First-principles data

crystal & space group & system & expt. & theory & Sommerfeld coefficient γ [mJ/(mol K²)] \\
\hline
Mn2TaHf & #123 & - & - & PBEsol+DMFT & 11.560 \\
Al2Co2Si & #164 & +2% [0001] uniaxial strain, lateral dimensions fixed & - & PBEsol+DMFT & 8.910 \\
1T-niobium(IV) sulfide (NbS2) & - & - & NbS2 (P63/mmc): Sommerfeld coefficient = 18.39 mJ/(mol K²) (below 10 K, from the heat capacity, on a polycrystal) & PBEsol+DMFT & 5.253 \\
Ni10MoCr & #139 & - & - & PBEsol+DMFT & 127.6 \\